DFT results

1. Ta5Cu4Si4 in #87: DFT (r2SCAN) bulk modulus B 210 GPa
2. Mg2ScNb3N6 in #12: DFT (r2SCAN) bulk modulus B 238 GPa
3. Ba2V3O8(OH) in #11: r²SCAN+U bulk modulus B 82 GPa
4. MgYRh2Ge2 in #164: DFT (r2SCAN) bulk modulus B 116 GPa
5. NaBe4As3 in #166: PET-OMat-S (machine-learned potential) bulk modulus B 57 GPa
6. LaNiPtGa in #160: DFT (PBEsol) bulk modulus B 99 GPa
7. LaCaNiCu in #38: PET-OMat-S (machine-learned potential) bulk modulus B 46 GPa
8. ZrCoH3 in #63: DFT (r2SCAN) bulk modulus B 149 GPa
9. Ta2B in #140: DFT (r2SCAN) bulk modulus B 261 GPa
10. SrMgPtGe2 in I-4m2: DFT (r2SCAN) bulk modulus B 79 GPa
11. 3R-CuAlO2: DFT (PBEsol) bulk modulus B 182 GPa [lab value: bulk modulus 200 GPa (high-pressure X-ray diffraction)]
12. SrGeTeO6 in #149: DFT (r2SCAN) bulk modulus B 112 GPa
13. Li8PtO6 in #148: DFT (r2SCAN) bulk modulus B 108 GPa
14. Ca2Mg2Hf3ZrO12 in #76: DFT (r2SCAN) bulk modulus B 184 GPa
15. Ti5Ru4In in #123: DFT (r2SCAN) bulk modulus B 180 GPa
16. Ti3W3Ge2Si in P-62m: hybrid DFT (HSE06) bulk modulus B 204 GPa
17. LaCePt8 in #123, 1/1 SL: SevenNet-l3i5 (machine-learned potential) bulk modulus B 165 GPa
18. SrCa3Pt2Pd in #160: DFT (r2SCAN) bulk modulus B 52 GPa
19. Sr4Ga3Si in Pmm2: DFT (r2SCAN) bulk modulus B 35 GPa
20. Y4SiSe3 in #139: DFT (r2SCAN) bulk modulus B 79 GPa
21. Ag4CrF7 in #4: DFT (r2SCAN) bulk modulus B 53 GPa
22. MgSi in #11: DFT (r2SCAN) bulk modulus B 65 GPa
23. CaNiCuSi2 in #119: MACE-MPA-0 (machine-learned potential) bulk modulus B 96 GPa
24. In2AlCrO6 in #146: r²SCAN+U bulk modulus B 194 GPa
25. Os2B3 in P63/mmc: DFT (r2SCAN) bulk modulus B 356 GPa [lab value: bulk modulus 396 GPa (equation of state)]
26. Ir3Co5Ni2 in #156: MACE-MPA-0 (machine-learned potential) bulk modulus B 251 GPa
27. TiPd5P in #123: DFT (r2SCAN) bulk modulus B 187 GPa
28. Cs2Sn2O3 in R-3m: DFT (LDA) bulk modulus B 30 GPa
29. Ga4AlB3Sb8 in #25: PET-OMat-S (machine-learned potential) bulk modulus B 58 GPa
30. CaMg30NiO32 in #123: r²SCAN+U bulk modulus B 166 GPa
31. Sr4RhAg3 in #166, lattice parameters set to Ca4RhAg3 values: PET-MAD-S 1.6 (machine-learned potential) bulk modulus B 70 GPa
32. MgSnS2 in #47: PET-OMat-S (machine-learned potential) bulk modulus B 61 GPa